Simulation summary

r2SCAN+rVV10 predicts that C₁₈H₁₄ClP [P1̄] has a computed bandgap energy of 3.40 eV.
DFT-HSE06 predicts that CoAl₃ [P6₃/mmc] has a computed bandgap energy of 0.00 eV.
DFT-HSE06 gives Li2(O2)Br2 [C2/m] a computed bandgap energy of 3.25 eV.
HSE03 gives Au₂HgSiTe₄ [I4̄2m] a computed bandgap energy of 0.00 eV.
BLYP predicts that Sr₂MgN₆C₆O₆ [R3̄] has a computed bandgap energy of 4.37 eV.
DFT-r2SCAN predicts that Pd₁₂Cu₆In [R3̄] has a computed bandgap energy of 0.00 eV.
DFT-r2SCAN predicts that YCdIO₆ [P3̄1c] has a computed bandgap energy of 2.29 eV.
DFT-HSE06 gives K₂Co₂PdSe₄ [Fmmm] a computed bandgap energy of 1.60 eV.
HSE06+D3(BJ) gives AgAuS2 [C2/m] (+1.5% biaxial strain in the (010) plane) (remark: doubtful) a computed bandgap energy of 0.47 eV.
DFT-r2SCAN predicts that Na₃SrNb₄O₁₂ [R3̄c] has a computed bandgap energy of 0.00 eV.
r2SCAN0+SOC predicts that BaScS₂F [P4/mmm] has a computed bandgap energy of 3.16 eV.
r2SCAN0 gives Ba₂YF₇ [C2/c] a computed bandgap energy of 10.51 eV.
DFT-HSE06 predicts that MgAl2O4 [Cm] has a computed bandgap energy of 6.48 eV.
HISS predicts that MnNiPdS6 [P312] (remark: not the ground state) has a computed bandgap energy of 0.00 eV.
GW (G0W0@r2SCAN) predicts that a free-standing 2D crystal of InSiTe₃ has a computed bandgap energy of 1.95 eV.
r2SCAN+D4+SOC gives KCaI₂Br [P1] (+3% biaxial strain in the (001) plane) a computed bandgap energy of 4.39 eV.
DFT-HSE06 predicts that Rb₂NaCrI₆ [C2/m] has a computed bandgap energy of 2.09 eV.
DFT-HSE06 gives BaSnS3 [Pnma] a computed bandgap energy of 1.68 eV.
DFT-r2SCAN gives Pb2ZnS3 [Cmcm] (on the lattice of Pb2CdS3) a computed bandgap energy of 0.75 eV.
SCAN predicts that ZrTaVSi₆ [P2] has a computed bandgap energy of 0.00 eV.
Experiment gives CdTe0.8Se0.2 (alloy, F-43m) a band gap of 1.43 eV (photoluminescence). G0W0 with spin-orbit coupling gives ordered CdTe₀.₈Se₀.₂ [I4̄] a computed bandgap energy of 1.48 eV.
DFT-HSE06 gives Rb2AgPu3O12 [R-3m] a computed bandgap energy of 2.15 eV.
DFT-r2SCAN gives GdCoRuGe₂ [I4̄m2] a computed bandgap energy of 0.00 eV.
DFT-HSE06 gives C₁₀H₇ClN₂O₂ [P2₁] a computed bandgap energy of 1.95 eV.
DFT-HSE06 gives Rb2LiGaSb2 [Ibam] a computed bandgap energy of 1.09 eV.
DFT-PBEsol gives Mg₄ZnCdO₆ [C2] (+2% uniaxial strain along [010], other dimensions held) a computed bandgap energy of 1.87 eV.
DFT-r2SCAN gives TiAuGa₂ [P4/mmm] a computed bandgap energy of 0.00 eV.
r2SCAN+U gives ErCrO₄ [I4₁/a] (remark: 4f levels left out) a computed bandgap energy of 0.51 eV.
DFT-HSE06 predicts that Eu₃UO₆ [R3̄] has a computed bandgap energy of 0.00 eV.
DFT-HSE06 predicts that YNiSb [F4̄3m] (on the r2SCAN structure) has a computed bandgap energy of 0.44 eV.
DFT-r2SCAN gives Ca₂Ag₃Sn₄ [Fmmm] a computed bandgap energy of 0.00 eV.
HSE06+D3 gives NiTe₃O₈ [Ia3̄] a computed bandgap energy of 2.00 eV.